Calculated properties

1. FeB-type LaSi (space group Pnma): PET-OMATPES (a learned potential that was trained on r²SCAN), at its own relaxed structure and not DFT's volume 25.9 Å³ per atom; vs measured: volume = 25.16 Å³/atom (diffraction)
2. HfZrNbN2 (space group R3m): PBEsol volume 13.2 Å³ per atom
3. tetragonal PtS, -1.5% biaxial strain parallel to (001): rSCAN volume 18.3 Å³ per atom; vs measured: unstrained PtS (P42/mmc): volume = 18.36 Å³/atom (diffraction)
4. Fe-Co-Ga compound Fe3CoGa (space group Cm, no. 8): r2SCAN volume 11.9 Å³ per atom
5. Cu2Cr3SbS8 (space group R-3m, no. 166): r2SCAN volume 18.0 Å³ per atom
6. La-Pd-Al compound La3Pd4Al4 (space group I-43m, no. 217): r2SCAN volume 21.8 Å³ per atom
7. potassium gallium plutonium bromide (K2GaPuBr6) (space group P21/c, no. 14): r²SCAN+U volume 35.4 Å³ per atom
8. Mg-Pd-Zn compound Mg2Pd2Zn3 (space group C2/m, no. 12): r2SCAN volume 16.2 Å³ per atom
9. strontium aluminum arsenide (Sr14Al8As3) (space group R-3, no. 148): r2SCAN volume 32.7 Å³ per atom
10. Ir-Cu-Al compound Ir5CuAl4 (space group P4/mmm, no. 123), -1% biaxial strain parallel to (001): r2SCAN volume 13.2 Å³ per atom
11. Pr4O4(PO4)Cl (space group Pmn21, no. 31): r2SCAN volume 16.1 Å³ per atom; vs measured: volume = 15.92 Å³/atom (293 K, diffraction)
12. Cs2ThI6 (space group Fm-3m): r²SCAN+rVV10 volume 47.3 Å³ per atom
13. Hf-Zr-Au compound HfZr2Au (space group P4/mmm, no. 123): r2SCAN volume 21.3 Å³ per atom
14. ruthenium oxide (RuO2) (space group P42/mnm, no. 136), -1.5% biaxial strain parallel to (110): r2SCAN volume 10.2 Å³ per atom; vs measured: unstrained RuO2 (P42/mnm): volume = 10.46 Å³/atom (diffraction)
15. SrW3 (space group Cmcm): r2SCAN volume 26.5 Å³ per atom
16. Nb2AsP (space group R3m, no. 160): r2SCAN volume 17.1 Å³ per atom